Simulation summary

tetragonal ordered Mg0.2Zn0.8S0.2Te0.8 (I-4, tetragonal) by PBE0-1/3 -> elastic constant C33 71.97 GPa, elastic constant C44 31.10 GPa, Poisson's ratio (Hill average) 0.302, longitudinal speed of sound in a polycrystal 4.064 km/s, transverse speed of sound in a polycrystal 2.165 km/s, elastic Debye temperature 238.4 K
orthorhombic NaLa(CO3)2 (Pmc21, orthorhombic) by r2SCAN -> shear modulus 33.5 GPa, Young's modulus 87.8 GPa, Poisson ratio 0.31, density 3.91 g/cm³, hydrostatic bulk modulus 75.8 GPa, universal anisotropy index 0.64
tetragonal Al2SiTe (I-42d, tetragonal) by r²SCAN+rVV10 shifted to the HSE06 gap -> theoretical onset above band gap 0.95 eV, onset of direct absorption at 10 per μm 2.97 eV, direct absorption at 589 nm 0.028 per μm, efficiency of an ideal solar cell 0.5 μm thick by direct absorption 7.8 %
cubic lead selenide PbSe2 (Pa-3, cubic) by r²SCAN and r²SCAN+rVV10 -> highest polar longitudinal frequency 129 cm-1
orthorhombic TiIr intermetallic (Pmma, orthorhombic) by rVV10 -> volume 15 Å³/atom; vs measured: TiIr (P4/mmm): volume = 15.21 Å³/atom (diffraction)
Fr3TeSe (P-6) by PET-MAD-S 1.6 (machine-learned potential) (remark: doubtful) -> formation energy -1.1 eV/atom
monoclinic potassium vanadium chloride K3VCl6 (P21/c, monoclinic) by r²SCAN+U+rVV10 shifted to the HSE06 gap -> refractive index at long wavelengths 1.67, electronic permittivity 2.78, refractive index at 589 nm 1.70, birefringence at long wavelengths 0.005, birefringence at 589 nm 0.006, Abbe number 31
monoclinic platinum nickel germanide PtNi3Ge4 (Pm, monoclinic), +1.5% uniaxial deformation along [010] by r2SCAN -> lattice constant a 5.377 Å, lattice constant b 3.570 Å, lattice constant c 5.906 Å, density 9.693 g/cm³, mean distance to the nearest neighbour 2.369 Å, shortest distance from Pt to its first shell of neighbours 2.433 Å